Simulation summary

With DFT-PBEsol, we obtain for RaPo in Pm-3m an elastic shear modulus of 16 GPa and a tensile modulus of 41 GPa. Calculations on Na3NdEr2S6 in C2/m with DFT-r2SCAN yield an average volume of sodium atoms by Bader partitioning of 9.4 Å^3, an average volume of neodymium atoms by Bader partitioning of 18.6 Å^3, an average volume of erbium atoms by Bader partitioning of 14.8 Å^3 and an average volume of sulfur atoms by Bader partitioning of 33.1 Å^3. With DFT-r2SCAN, we obtain for the (110) surface of Ca2InPN4 in Pmn21 a surface ionization energy of 2.81 eV. Calculations on matlockite (PbClF) in P4/nmm with DFT-HSE06 yield a calculated energy gap of 4.53 eV. Measurements on it find a band gap of 5.2 eV (single crystal, reflection spectroscopy).